Computed values

[optPBE-vdW] Hg4CdSe4Te (Imm2): atomic volume = 32.3 Å³ per atom
[r2SCAN+rVV10] CoInIrS4 (I-42d): atomic volume = 18.8 Å³ per atom
[revTPSS] Hf5Al (P-62m): atomic volume = 20.6 Å³ per atom
[DFT (r2SCAN)] YZnGa3 (C2): atomic volume = 18.4 Å³ per atom
[r2SCAN+U] CsMn2O4 (Pmmn): atomic volume = 15.2 Å³ per atom
[PET-OMat-S (machine-learned potential)] YZn2Ga (Amm2): atomic volume = 18.7 Å³ per atom
[SevenNet-0 (machine-learned potential)] cubic perovskite BaNbO3: atomic volume = 14.3 Å³ per atom [lab value: volume 13.18 Å³/atom (diffraction)]
[DFT (PBEsol)] V2AlO6 (C2/m): atomic volume = 12.3 Å³ per atom
[DFT (r2SCAN)] Ta2Zn3Al14Si (R-3m): atomic volume = 15.6 Å³ per atom
[r2SCAN+rVV10] Mg2Ga2Te2S3 (P-3m1): atomic volume = 23.9 Å³ per atom
[DFT (r2SCAN)] MnNiAu (Cmcm): atomic volume = 14.1 Å³ per atom
[DFT (PBEsol)] Ca2Ag6AlGa3 (P-6m2): atomic volume = 19.3 Å³ per atom
[r2SCAN+rVV10] MgInSbTe (I212121): atomic volume = 34.4 Å³ per atom
[rVV10] C4H4O2 (P21), (001) biaxial strain, ε = +3%: atomic volume = 10.2 Å³ per atom [lab value: unstrained C4H4O2 (P21): volume 10.37 Å³/atom (118 K, diffraction)]
[r2SCAN+rVV10] V5Ge (Cmmm): atomic volume = 13.3 Å³ per atom
[r2SCAN+D3(BJ)] Ti3S4Te2 (P-3m1): atomic volume = 21.6 Å³ per atom
[LAK] ilmenite-type lithium niobate: atomic volume = 11.5 Å³ per atom [lab value: volume 11.26 Å³/atom (diffraction)]
[DFT (PBEsol)] Li2Nb2Se3S (P3m1), +3% uniaxial strain along [11-20]: atomic volume = 17.3 Å³ per atom
[DFT (r2SCAN)] Ta3Nb2Ru (Imma): atomic volume = 17.1 Å³ per atom
[r2SCANh] ZnMo3Te4 (P1): atomic volume = 24.2 Å³ per atom
[DFT (r2SCAN)] SrCuGe (P63/mmc), (11-20) biaxial strain, ε = -0.8%: atomic volume = 23.2 Å³ per atom
[r2SCAN+rVV10] Tl2SrCaBr6 (R3): atomic volume = 36.0 Å³ per atom
[PET-OMat-S (machine-learned potential)] CdZn3Se3Te (P3m1): atomic volume = 26.6 Å³ per atom
[DFT (LDA)] Sr2Sn (Fm-3m): atomic volume = 39.7 Å³ per atom [lab value: Sr2Sn (Pnma): volume 37.95 Å³/atom (diffraction)]
[r2SCAN+rVV10] C8H16BrCoN4O5 (P21/m): atomic volume = 9.7 Å³ per atom
[rVV10] TeAsI (P3m1): atomic volume = 32.9 Å³ per atom
[rev-vdW-DF2] Sc3C2 (P-3m1), external pressure of 15 GPa: atomic volume = 13.1 Å³ per atom
[r2SCAN+U] CsCaTiF6 (C2/m): atomic volume = 18.4 Å³ per atom
[r2SCAN+rVV10] ZnMn2SiS5 (Pmn21): atomic volume = 19.4 Å³ per atom
[r2SCAN+rVV10] Cs3SbTe4 (I-43m): atomic volume = 46.5 Å³ per atom
[DFT (PBEsol)] CMo2 (P-3m1): atomic volume = 12.3 Å³ per atom
[DFT (PBEsol)] Au2SnSSe2 (Cmc21): atomic volume = 28.8 Å³ per atom